Calculated properties

hexagonal boron nitride
functional: r²SCAN+rVV10 and r²SCAN
frequency ω of the strongest infrared-active mode: 1374 cm^-1
integrated intensity of the strongest infrared absorption band: 2375 km/mol
sum of infrared (IR) band intensities: 2457 km/mol
largest ω_LO among the polar modes: 1620 cm^-1
observed: BN (cubic, F-43m): zone-centre LO phonon 1304 cm⁻¹ (polycrystal, 300 K, Raman)

VTi2SiC4 (space group P3m1)
functional: PET-OMat-S (machine-learned potential)
lowest ω_opt(Γ) (< 0 if imaginary): 108.2 cm^-1

Zr0.5Hf0.5CuSi2 (space group P4/nmm), random substitutional alloy
functional: r²SCAN
mixing enthalpy ΔH_mix: 0.3 meV/atom
ΔH_mix/[x(1 − x)]: 0.006 eV per shared site
crystallographic density D_x: 6.93 g/cm^3
relative volume of mixing ΔV_mix/V_Vegard: -0.1 %

Y2CaS4 (space group Pnma), temp. 300 K
functional: r²SCAN
lattice thermal conductivity: 3.5 W m⁻¹ K⁻¹
monoisotopic lattice thermal conductivity: 3.5 W m⁻¹ K⁻¹
phonon thermal conductivity for a grain size of 100 nm: 2.5 W m⁻¹ K⁻¹
lattice thermal diffusivity: 2.2 mm²/s
volumetric specific heat at constant volume: 1.61 MJ/(m³ K)
heat-capacity-weighted phonon–phonon linewidth in per cent of frequency: 1.5

ZrMgBa2S5 (space group Cmc2_1)
functional: r²SCAN+rVV10 and r²SCAN
remark: signs depend on the cell's orientation
d15: 6.2 pC/N
d24: 2.3 pC/N
d31: -4.3 pC/N
d32: -0.8 pC/N
d33: 10.4 pC/N

HoB2C2 (space group P4/mbm)
functional: r²SCAN
superconducting Tc at mu* = 0.10 in the absence of 4f moments: 4.6 K
superconducting Tc at mu* = 0.16 in the absence of 4f moments: 1.4 K

Ca4Ba5 (space group I4/mmm)
functional: r²SCAN
ΔE_f: 0.03 eV/atom

Au2CaSrAs2 (space group P-3m1)
functional: r²SCAN
remark: metallic, and in good metals electrons carry most of the heat
bulk/shear modulus ratio: 1.92
longitudinal wave velocity: 3.77 km/s
transverse elastic wave velocity v_t: 2.09 km/s
average elastic wave velocity v_m: 2.33 km/s
Debye temp.: 242 K
glass limit of κ_lat: 0.54 W m⁻¹ K⁻¹

GaZnPdIr2FeTi2 (space group I2_12_12_1), [100] axis strained uniaxially by -1.2%
functional: GGA-PBEsol
mean density of states in a window of roughly ±0.4 eV centred on E_F: 0.364 states/eV per atom
spin polarization near E_F: 4.07 %
largest local magnetic moment (spin contribution): 0.499 Bohr magnetons
total energy per atom referenced to zero strain: 1.338 meV/atom
σ_uniaxial (tensile > 0): -2.700 GPa

ReCeCsN4 (space group P2_1/m)
functional: r²SCAN
formation energy relative to the convex hull: 59 meV/atom
cohesive energy: 5.27 eV/atom
crystallographic density D_x: 5.86 g/cm^3
energy of formation including the spin-orbit interaction: -0.784 eV/atom

W2EuNaO8 (space group I-4)
functional: r²SCAN
electron effective mass for density of states calculations: 14 m0
CB effective density of states at 300 K: 1.4e+21 per cm³
energy separation to the next conduction band of the same spin: 3.76 eV
energy of the opposite-spin conduction band minimum above the CBM: 3.67 eV
hole effective mass m_h*: 4.3 m0
valence band DOS mass: 3.9 m0

Mn5ZnGa4 (space group P4/mmm)
functional: PBEsol+DMFT at 600 K with a fixed double counting
DMFT magnetic-ion character of the band-edge states (lesser of the two edge values, 0 if there is no gap or a broad band defines it): 0.00 %
mean long-time local moment on manganese in dynamical mean-field theory: 2.97 Bohr magnetons

Mg2BO3F (space group Pnma), Li substituting for Mg, 4c position, (x, y, z) = (0.13, 0.25, 0.57), growth chemical potentials minimizing the defect's E_form
functional: r²SCAN with HSE06 band edges
remark: further charges may be stable
formation energy for E_F in the middle of the band gap: -0.67 eV

CsSn2F5 (space group I4/mmm), on the lattice of CsPb2F5
functional: HISS
calculated lowest direct bandgap: 4.334 eV

InGe6Se8 (space group R-3)
functional: r²SCAN+rVV10
crystallographic density D_x: 5.19 g/cm^3
signed distance to the hull of all other phases (positive above): 117 meV/atom
cohesive energy: 3.46 eV/atom
total DOS at the Fermi energy: 0.38 per eV per atom

NpCr2Na3Se6 (space group C2/m)
functional: r²SCAN
Cr-site V_zz: -0.54 ×10²¹ V/m²
electric field gradient asymmetry η at the chromium nucleus: 0.10
magnitude of e²qQ/h at the Cr site: 1.95 MHz
highest zero-field quadrupole resonance frequency of the Cr nuclei: 0.978 MHz

BaZrN2 (space group P4/nmm)
functional: HSE
calculated lowest direct bandgap: 2.10 eV
calculated E_g (with SOC): 2.04 eV
crystallographic density D_x: 5.88 g/cm^3
signed distance to the hull of all other phases (positive above): -135 meV/atom
observed: smallest direct gap 1.99 eV (298 K, diffuse reflectance), band gap 1.97 eV (polycrystal, optical absorption edge)

silver indium telluride (AgInTe2) (space group I-42d)
functional: r²SCAN
a-axis lattice constant: 6.516 Å
cell length c: 12.839 Å
observed: a = 6.42, c = 12.59 Å (chalcopyrite, 298 K)

C12H14Cl2N2O8 (space group P-1)
functional: r²SCAN+rVV10
formation energy relative to the convex hull: 636 meV/atom
cohesive energy: 4.33 eV/atom
crystallographic density D_x: 1.72 g/cm^3

Ga2Ti3N (space group P4_132), neutral Ga monovacancy, 24-atom supercell, referenced to the pure elements
functional: PET-OMat-S (machine-learned potential)
E_form: 1.96 eV

NpBaLi2F8 (space group C2)
functional: r²SCAN+U
energy separation between the spin-up and spin-down valence band maxima: 1.99 eV
conduction band edge splitting ΔE_c between spin channels: 0.85 eV

GaRhNiZr (space group I-4m2)
functional: r²SCAN
density of states at the Fermi energy: 0.22 per eV per atom

ZrInSn2 (space group P4/mmm), 119Sn Mössbauer spectrum
functional: r²SCAN
Sn Mössbauer isomer shift with respect to CaSnO3 or SnO2: 2.17 mm/s
nuclear quadrupole splitting of Sn: -0.84 mm/s
Sn-site V_zz: 10.2 ×10²¹ V/m²
electric field gradient asymmetry η at the tin nucleus: 0.00

BaAg2VSe3S (space group P1)
functional: r²SCAN+rVV10
net magnetic moment μ: 0.13 μB/atom

zinc aluminum telluride (ZnAl2Te4) (space group I-4), interstitial H
functional: HSE
(+1/-1) transition level above the valence band: 1.13 eV
(+1/-1) transition level below the conduction band: 1.31 eV

ZnKP(11-20) surface (space group P-6m2), slab thickness = 12.1 Å
functional: GGA-PBEsol
surface energy: 0.59 J/m^2

GaPd7P2Te2 (space group I4/mmm)
functional: r²SCAN
Pd 4d electron count per atom (filled states): 9.2
occupied Pd 4d band center relative to the Fermi level: -3.44 eV
Ga 4s electron count per atom (filled states): 1.3
occupied Ga 4s band center relative to the Fermi level: -6.39 eV
Ga 4p electron count per atom (filled states): 2.0
occupied Ga 4p band center relative to the Fermi level: -3.84 eV

SnScCa (space group P4/nmm)
functional: r²SCAN
density of states at the Fermi energy: 0.16 per eV per atom

Pb2CsF5 (space group I4/mmm)
functional: HISS
calculated E_gap: 5.28 eV

zinc(II) selenide (ZnSe), B_i migration, singly positive
functional: r²SCAN
migration barrier for 3D diffusion: 0.58 eV

ZnCa2SrO4 (space group Cmcm)
functional: GGA-PBEsol
calculated widest gap in the density of states around E_F: 3.028 eV
calculated energy separation between the highest filled and lowest empty states: 3.028 eV

PaSc2Cs2Te6 (space group C2/m)
functional: r²SCAN+rVV10 shifted to the HSE06 gap
calculated absorption threshold measured from the band-gap energy: 0.38 eV
photon energy hν at the 10 per micron onset of direct absorption: 3.45 eV
coefficient of direct absorption for 589 nm light: 1.6 per μm
ideal PCE at 0.5 μm absorber thickness (direct transitions only): 11.7 %